First-principles data

Within HSE06 hybrid DFT, trigonal SnTl$_{2}$As$_{2}$S$_{6}$ (No. 147) is found to have a calculated least direct gap of 1.80 eV, a calculated band gap with spin-orbit coupling of 1.65 eV and a calculated least direct gap with spin-orbit coupling of 1.78 eV. Experimentally, it has a band gap of 1.68 eV (powder, diffuse reflectance).
Within r2SCAN meta-GGA, Li3Nb4O12 (P1) is found to have an elastic constant (C44) of 51.1 GPa, an elastic constant (C55) of 63.1 GPa, an elastic constant (C66) of 69.5 GPa, an elastic constant (C14) of 1.3 GPa, an elastic constant (C15) of -1.1 GPa and an elastic constant (C16) of -10.4 GPa.
Within HSE06 + SOC, trigonal RhSeF (No. 156) is found to have a undoped Seebeck coefficient with scattering by density of states (900 K) of 27 μV/K.
Within r2SCAN meta-GGA, FePt12Sn3 (P4/mmm) is found to have a sizes of spin moments (with spin-orbit coupling, Fe) of 3.66 μB.
Within DFT (PBEsol), cubic TiMgF$_{6}$ (No. 225) is found to have a shear modulus (Hill average) of 41.07 GPa, a Young's modulus (Hill average) of 105.4 GPa, an elastic constant C11 of 198.0 GPa, an elastic constant C12 of 22.16 GPa and an elastic constant C44 of 23.29 GPa.
Within r2SCAN meta-GGA, Hf2TaC (P21/m) is found to have a calculated band gap of 0.00 eV.
orthorhombic CuNi$_{5}$B$_{2}$ (No. 71) was studied in r2SCAN meta-GGA, where its states at the Fermi level per eV per atom of its element (Ni 3d) equals 0.42, its states at the Fermi level per eV per atom of its element (Cu 3d) equals 0.19 and its states at the Fermi level per eV per atom of its element (B 2p) equals 0.16.
nickel disilicide (110) on InPS$_{4}$ (100) was studied in r2SCAN+rVV10 (remark: this method failed a lab check: work of separation), where its work of separation equals 0.642 J/m².
A chlorine substitutional on oxygen (Cl$_\text{O}$) in monoclinic ScVO$_{8}$Se$_{2}$ (No. 14) (4e (0.42, 0.06, 0.13), under optimal growth conditions for forming this defect) was studied in r2SCAN with HSE06 band edges, where its formation energy with Fermi level in mid gap equals 1.07 eV.
An aluminum substitutional on tantalum (AlTa) in monoclinic TaTe$_{4}$ (No. 15) (1/6 substitution) was studied in DFT (PBEsol), where its lattice constant a equals 9.234 Å, its lattice constant b equals 9.195 Å, its lattice constant c equals 6.855 Å, its mean distance from the doped site to its 8 nearest neighbours equals 2.908 Å and its change in volume per atom equals 1.183 %.
Within HSE06 + SOC, orthorhombic AgYSrTe$_{2}$Se (No. 63) is found to have a undoped conductivity over relaxation time (900 K) of 0.00093 ×10¹⁸ per Ω m s.
tetragonal Bi$_{5}$In$_{4}$Ba$_{5}$ (No. 104) was studied in r2SCAN+rVV10, where its electrons per atom (filled shells, Ba 5p) equals 6.0, its band centre from the Fermi level (filled shells, Ba 5p) equals -13.65 eV, its electrons per atom (filled shells, In 5s) equals 1.3, its band centre from the Fermi level (filled shells, In 5s) equals -5.21 eV, its electrons per atom (filled shells, In 5p) equals 2.2 and its electrons per atom (filled shells, Bi 6s) equals 1.8.